Calculated properties

Formula; Space group; Case; Functional; Remark; Result; observed
monoclinic Ge8H19AlCl2N2; P21; -; HSE06+D3; -; "calculated smallest direct gap 4.112 eV; directional harmonic mean hole mass ⟨1/mh*⟩⁻¹ 2.441 m_e"; -
trigonal AgAlSe2; P3m1; -; HSE06; -; calculated smallest direct gap 2.010 eV; AgAlSe2 (I-42d): band gap 2.55 eV
orthorhombic Pb2MgSnS4; Pmm2; same cell size and shape as Pb2CdSnS4; r2SCAN; doubtful: the gap is so narrow that the bands may be crossed or inverted; calculated smallest direct gap 0.016 eV; -
trigonal InAlN2; P3m1; uniaxial [0001] strain of +1.5%; PBEsol+D3(BJ); -; calculated smallest direct gap 0.807 eV; Al0.5In0.5N (alloy, wurtzite, P63mc): optical gap 2.56 eV (film, sputtered on sapphire, degenerate n-type 10^20-10^21 cm-3, Burstein-Moss shifted)